First-principles data

Q: What does derived from perturbation theory for the dielectric response (r²SCAN) give for rhombohedral BiSbTe3 (No. 160)?
A: The maximum principal refractive index n_max is 5.83 and the mean Born effective charge Z* of bismuth is 6.26 e.

Task: estimate the r2SCAN result for ScRu2 (P63/mmc).
Answer: ρ_calc 8.48 g/cm^3, formation energy with respect to competing phases -32 meV/atom, cohesive energy per atom 5.94 eV atom⁻¹ and density of states at the Fermi level 1.01 per eV per atom

Task: estimate the r²SCAN+rVV10 with independent particles and HSE06's gap, at 589 nm result for orthorhombic ScCl2F (No. 71).
Answer: refractive-index anisotropy Δn at 589 nm (when below the direct energy gap) 0.242 and refractive index at 589 nm (for photon energies below the direct gap) 1.80

Q: What does r²SCAN+D3(BJ) give for a sheet of InGaS2 (two layers, parallel, S over a hollow)?
A: The interlayer binding energy of the bilayer is 0.254 J m⁻².

Task: estimate the r2SCAN result for hexagonal lutetium (No. 194).
Answer: in-plane ρλ product 15.39 10⁻¹⁶ Ω m² and c-axis resistivity scaling figure of merit (ρ0λ) 6.023 10⁻¹⁶ Ω m²

Q: What does r²SCAN+rVV10 give for KBa3SrBi3 (P6322)?
A: The enthalpy of formation is -1.05 eV atom⁻¹.

Task: estimate the PBE result for Zn6Se2STe3 (P31m).
Answer: me* 0.09 m₀

Task: estimate the isotropic Eliashberg theory in PBEsol result for tetragonal AcPbBi2 (No. 123).
Answer: Tc (isotropic Migdal–Eliashberg) 3.0 K

Q: What does PBE0@PBE give for alpha-aluminum fluoride (No. 167) (-3% biaxial strain in the (0001) plane)?
A: The calculated smallest valence-to-conduction band gap at the same k-point is 11.30 eV.
In experiments on unstrained AlF3 (R-3c), the band gap is 11.0 eV (approximate value).

Task: estimate the r²SCAN+rVV10 result for tetragonal NaRu2P2 (No. 139).
Answer: ρ_calc 6.24 g/cm^3, cohesive energy per atom 5.01 eV atom⁻¹ and density of states at the Fermi level 0.47 per eV per atom

Q: What does r²SCAN+rVV10 give for orthorhombic lead(II) oxide (No. 62)?
A: The static dielectric constant κ is 34.9.
Measurements on PbO (phase not stated) find a static permittivity of 26.

Task: estimate the HSE06 result for hexagonal LiAlC (No. 186).
Answer: calculated electronic band gap 2.48 eV

Task: estimate the HSE06 result for orthorhombic GeH2Cl2 (No. 36).
Answer: calculated electronic band gap 6.13 eV

Task: estimate the r²SCAN+U, with Eu²⁺ and U = 5 eV result for orthorhombic Eu2BrClF2 (No. 51).
Answer: lowest-lying empty 4f level position calculated with r2SCAN + Hubbard U 12.8 eV and uppermost filled 4f level position calculated with r2SCAN + Hubbard U 2.1 eV

Task: estimate the r2SCAN result for rhombohedral CoAlO3 (No. 161).
Answer: compression modulus 265 GPa

Q: What does r2SCAN give for hexagonal silver aluminate (No. 194)?
A: The me* is 0.52 m₀.

Task: estimate the PET-OMAD-S (machine-learned potential) result for cubic K5Na3S4 (No. 215).
Answer: arithmetic mean of the Voigt and Reuss shear moduli 8.67 GPa, Young's modulus (Voigt–Reuss–Hill average) 23.06 GPa, maximum zone-centre phonon frequency ω_max of the modelled cell 211.2 cm-1, alloy formation enthalpy from the Fm-3m parent compounds Na2S and K2S 43.07 meV/atom, Poisson's ratio (Voigt–Reuss–Hill average) 0.331 and aggregate compressional wave velocity VP 4.304 km s⁻¹

Q: What does PBEsol give for tetragonal In2AlN3 (No. 119) (remark: without LO-TO splitting)?
A: The ω_max(Γ) is 645 cm-1.

Q: What does r²SCAN+rVV10 give for orthorhombic P4S (No. 59)?
A: The total magnetic moment per atom is 0.00 μ_B/atom.

Task: estimate the the RPA on formation and cohesion (on PBE's orbitals) result for B2 nickel beryllide.
Answer: ACFDT-RPA formation energy -0.44 eV atom⁻¹ and RPA cohesive energy 4.01 eV atom⁻¹

Task: estimate the r2SCAN result for trigonal CaY2H4O2 (No. 164).
Answer: enthalpy of formation -1.86 eV atom⁻¹

Q: What does r2SCAN give for rhombohedral CsAgH2 (No. 167)?
A: The calculated electronic band gap is 1.56 eV.

Q: What does LDA give for La2Ti2O7 (Fd-3m)?
A: The V/N is 12.3 Å³/atom.
As measured, La2Ti2O7 (P21) has a volume of 12.65 Å³/atom (diffraction).

Q: What does r2SCAN give for ZrTiN2 (R-3m)?
A: The density of states N(E) averaged over approximately EF ± 0.2 eV is 0.393 states/eV per atom and the average Fermi velocity is 6.804 10⁵ m/s.

Q: What does r²SCAN+rVV10 give for triclinic Ni5V2O12 (No. 2)?
A: The total magnetic moment per atom is 0.00 μ_B/atom.

Q: What does HSE06 give for Ruddlesden-Popper strontium orthostannate (No. 139)?
A: The enthalpy of formation is -2.43 eV atom⁻¹.

Q: What does PBEsol+DMFT at 600 K with a fixed double counting give for cubic MnCoP (No. 216) (double counting: fixed, kelvin: 600)?
A: The magnetic-ion contribution to the states at the poorer edge of the DMFT gap (0 if there is no gap or a wide band sets it) is 0.0 %.

Q: What does PBEsol against the same mixture give for tetragonal LaY2Ge6 (No. 115) (compare: mixture)?
A: The E(compound) − E(competing-phase mixture) in PBEsol is 25 meV/atom.

Task: estimate the r2SCAN result for LaFeSb2 (P4/nmm) (remark: the magnetic order is undecided).
Answer: largest atom-resolved magnetic moment 3.10 Bohr magnetons, Js 0.35 T, absolute spin polarisation at the Fermi level 49 % and FM stabilisation energy against the most favourable competing order 0.0 meV per magnetic atom

Task: estimate the r2SCAN result for monoclinic cadmium pyrophosphate (No. 12).
Answer: V/N 12.5 Å³/atom
Measurements on Cd2P2O7 (P-1) find a volume of 12.12 Å³/atom (292 K, diffraction).

Q: What does r²SCAN0 give for tetragonal NaLiCl2 (No. 115)?
A: The calculated electronic band gap is 7.61 eV.

Task: estimate the r2SCAN result for monoclinic RbCr5S8 (No. 12).
Answer: ρ_calc 3.76 g/cm^3, formation energy with respect to competing phases -21 meV/atom and cohesive energy per atom 4.14 eV atom⁻¹